First-principles data

r2SCAN+rVV10 shifted to the HSE06 gap gives TlSr2AcS4 (space group #10) a long-wavelength refractive index of 2.31, a high-frequency relative permittivity of 5.35, a refractive index at a wavelength of 589 nm of 2.44, a static electronic birefringence of 0.028, a refractive-index anisotropy at 589 nm of 0.031 and a direct absorption onset at α = 1 μm⁻¹ of 3.18 eV.
DFT-PBEsol gives zinc-blende magnesium telluride ((111) biaxial strain, ε = -3%) a theoretical min. direct gap of 2.302 eV. Measurements on unstrained MgTe (F-43m) find a band gap of 3.5 eV (quoted in the Experimental column of Table 1).
TASK predicts that ZrCoAs (space group #216) (remark: doubtful) has an effective mass of electrons of 2.14 m_0.
DFT-r2SCAN gives TiNbB2 (space group #38) a shear elastic modulus of 199 GPa, a Young's modulus of 469 GPa, a Poisson ratio of 0.18, a density of 6.13 g cm⁻³, an incompressibility K of 243 GPa and an A^U of 0.09.
DFT-PBEsol gives Rh2Pd3 (space group #139) (remark: without LO-TO splitting) a maximum zone-center phonon frequency (no LO-TO splitting) of 229 cm⁻¹.
DFT-r2SCAN gives AgAu6Zn5 (space group #65) an absorption cross section per unit volume of a small sphere in water from 400 to 700 nm of 18 μm²/μm³ and an absorption cross section per unit volume of a small sphere in water from 700 to 1350 nm of 0.98 μm²/μm³.
DFT-r2SCAN predicts that Y4PdAl (space group F-43m) has a magnitude of CQ(Al) of 5.09 MHz and a highest Al NQR frequency of 1.53 MHz.
HSE06+SOC gives holes in ZnInF3 (space group Cmcm) a S at carrier concentration 1e+18 cm⁻³ and T = 300 K of 623 μV K⁻¹, a S at carrier concentration 1e+19 cm⁻³ and T = 300 K of 424 μV K⁻¹, a S at carrier concentration 1e+20 cm⁻³ and T = 300 K of 227 μV K⁻¹ and a S at carrier concentration 1e+21 cm⁻³ and T = 300 K of 41 μV K⁻¹.
r2SCAN+rVV10 predicts that La2O3–HfO2–Y2O3–Ta2O5 glass (41.7 mol% La2O3, 33.3 mol% HfO2, 13.3 mol% Y2O3, 11.7 mol% Ta2O5) (remark: a learned potential made the glass) has a density of 7.00 g cm⁻³.
r2SCAN+U predicts that MnCr2VO8 (space group #65) has a Mn 3d orbital occupancy per atom of 4.8, a barycentre of the filled part of the Mn 3d band referenced to the Fermi energy of -4.88 eV, a Cr 3d orbital occupancy per atom of 4.0, a barycentre of the filled part of the Cr 3d band referenced to the Fermi energy of -3.07 eV, a V 3d orbital occupancy per atom of 2.8 and a barycentre of the filled part of the V 3d band referenced to the Fermi energy of -4.79 eV.
DFT-PBEsol predicts that Fr2MoOBr5 (space group I4mm) has an effective mass of electrons of 1.33 m_0.
DFT-r2SCAN predicts that Na4Pu3ZrS8 (space group #166) has a Vzz(Zr) of -0.95 ×10²¹ V/m², an EFG asymmetry (Zr) of 0.00, a magnitude of CQ(Zr) of 4.03 MHz and a highest Zr NQR frequency of 1.21 MHz.
r2SCAN+rVV10 with HSE06 band edges predicts that Te on S's site in Ag2Al2Te3S (space group C2) (in the growth that favours it most) (remark: Its formation energy is below zero at every Fermi level, so either the crystal takes up this defect in bulk, or a competing phase that would limit it isn't listed) has a formation energy at the VBM for charge state +2 of 0.54 eV, a formation energy at the VBM for charge state +1 of 0.05 eV and a formation energy at the VBM for charge state 0 of -0.16 eV.
r2SCAN+rVV10 predicts that Ba2InAlTe5 (space group #36) has a centroid of the Ba-projected phonon DOS of 81 cm⁻¹, a centroid of the In-projected phonon DOS of 96 cm⁻¹, a centroid of the Al-projected phonon DOS of 270 cm⁻¹ and a centroid of the Te-projected phonon DOS of 91 cm⁻¹.
TASK predicts that K2H6SiO6 (space group #148) has an effective mass of electrons of 0.51 m_0.
r2SCAN+U predicts that Fe9O10 (space group #2) has an enthalpy of formation of -1.48 eV/atom.
r2SCAN+rVV10 predicts that PuBrCl (space group #156) has a DOS at the Fermi level of 0.46 per eV per atom.
DFT-PBEsol gives SnCo3Ge2 (space group P6/mmm) a compression modulus of 171 GPa.
rev-vdW-DF2 gives Ge2SeS (space group R3m) a net magnetization of 0.00 Bohr magnetons per atom.
DFT-PBEsol gives Al2PBi (space group #122) (ε_[001] = -3%, uniaxial) an average volume per atom of 25.2 Å^3/atom.
DFT-HSE06 predicts that the (0001) surface of Sb4SiTe7 (space group P-3m1) (ending in Te over Sb, Te and Sb, from the bulk band edges) has a surface electron affinity of 4.13 eV.
DFT-r2SCAN gives CuAu2Zn8 (space group #12) a Vzz(Cu) of 2.23 ×10²¹ V/m², an EFG asymmetry (Cu) of 0.68, a magnitude of CQ(Cu) of 11.8 MHz and a highest Cu NQR frequency of 6.36 MHz.
DFT-r2SCAN predicts that Na3TmY2S6 (space group C2/m) has a hole effective mass along a of 0.79 m_0, a b-axis hole mass mh,b of 0.80 m_0 and a mh* (⊥ ab plane) of 2.8 m_0.
the Bethe-Salpeter equation (on r2SCAN's bands) predicts that Sn2WO5 (space group P21/c) (gap: HSE06) has an Eb^BSE (lowest singlet exciton) of 0.439 eV, an energy of the first bright exciton relative to the lowest singlet exciton of 169 meV, an E(first non-dark singlet) − E(S1) of 155 meV, a total oscillator strength f_tot of the first bright exciton of 0.78 per nm³, a lowest bright exciton oscillator strength for optimally polarised light of 2.3 per nm³ and an exciton singlet–triplet splitting of 41.2 meV.